Q: What does HSE06 give for NaAuSe in No. 87?
A: The calculated E<sub>g</sub>^dir is 3.27 eV.

Task: estimate the HSE06 result for NaPaO<sub>3</sub> in No. 148.
Answer: calculated E<sub>g</sub>^dir 5.42 eV

Q: What does HSE06 give for TaOI<sub>2</sub> in No. 12?
A: The calculated E<sub>g</sub>^dir is 1.86 eV.

Q: What does HSE06 give for SnICl in No. 62?
A: The calculated E<sub>g</sub>^dir is 3.15 eV and the calculated energy gap including spin-orbit interaction is 2.97 eV.

Q: What does HSE06 give for Li<sub>2</sub>ZrSiO<sub>5</sub> in No. 2?
A: The calculated E<sub>g</sub>^dir is 6.25 eV.

Task: estimate the HSE06 result for LaTeI in Pmmn.
Answer: calculated E<sub>g</sub>^dir 2.58 eV and calculated energy gap including spin-orbit interaction 2.31 eV

Q: What does HSE06 give for Mg<sub>3</sub>Cl<sub>5</sub>F in No. 157?
A: The calculated E<sub>g</sub>^dir is 6.86 eV.

Q: What does HSE06 give for Bi<sub>7</sub>Se<sub>9</sub>Br<sub>3</sub> in No. 143?
A: The calculated E<sub>g</sub>^dir is 1.72 eV.

Q: What does r2SCAN+rVV10 give for RuTcI<sub>4</sub>Cl<sub>2</sub> in No. 12?
A: The calculated E<sub>g</sub>^dir is 0.60 eV.

Task: estimate the HSE06 result for Bi<sub>2</sub>AuGeSe<sub>5</sub> in No. 10.
Answer: calculated E<sub>g</sub>^dir 0.94 eV

Q: What does GGA-PBE give for Ag<sub>2</sub>GeTe<sub>2</sub> in No. 164?
A: The calculated E<sub>g</sub>^dir is 0.71 eV.

Q: What does HSE06 give for NaAu<sub>3</sub>Hf<sub>3</sub>O<sub>8</sub> in No. 166?
A: The calculated E<sub>g</sub>^dir is 3.50 eV.

Q: What does r2SCANh give for NaAl<sub>3</sub>P<sub>2</sub>Se<sub>2</sub> in No. 115?
A: The calculated E<sub>g</sub>^dir is 2.71 eV, the density ρ is 2.87 g/cm³ and the formation energy with respect to competing phases is 32 meV/atom.

Task: estimate the HSE06 result for CsBr<sub>4</sub>Cl in No. 11.
Answer: calculated E<sub>g</sub>^dir 3.28 eV

Q: What does HSE06 give for Cs<sub>2</sub>NaAlF<sub>6</sub> in No. 187?
A: The calculated E<sub>g</sub>^dir is 7.32 eV.

Task: estimate the HSE06 result for GaGe3As in R-3m.
Answer: calculated E<sub>g</sub>^dir 0.85 eV

Q: What does r2SCAN+rVV10 give for KLaHgSe<sub>3</sub> in No. 160?
A: The calculated E<sub>g</sub>^dir is 0.97 eV.

Task: estimate the HSE06 result for RbLu<sub>2</sub>TaO<sub>6</sub> in No. 8.
Answer: calculated E<sub>g</sub>^dir 5.74 eV

Q: What does HSE06 give for K5Na7O6 in P1?
A: The calculated E<sub>g</sub>^dir is 3.11 eV.

Q: What does optB86b-vdW give for TeIBr in No. 11?
A: The calculated E<sub>g</sub>^dir is 0.69 eV.

Q: What does HSE06 give for Ge2Cl in P-3m1?
A: The calculated E<sub>g</sub>^dir is 1.01 eV.

Task: estimate the r2SCAN+rVV10 result for Rb<sub>2</sub>ZnO<sub>2</sub> in No. 63.
Answer: calculated E<sub>g</sub>^dir 1.33 eV

Task: estimate the r²SCAN result for BaGaO(BO3) in P-6.
Answer: calculated E<sub>g</sub>^dir 4.30 eV

As measured, CdGa2O4 (Fd-3m) has a band gap of 3.5 eV (powder, diffuse reflectance) and a density of 6.62 g/cm³ (spinel, X-ray density).
Task: estimate the HSE06 result for CdGa<sub>2</sub>O<sub>4</sub> spinel.
Answer: calculated E<sub>g</sub>^dir 3.51 eV, density ρ 6.57 g/cm³ and formation energy with respect to competing phases -5 meV/atom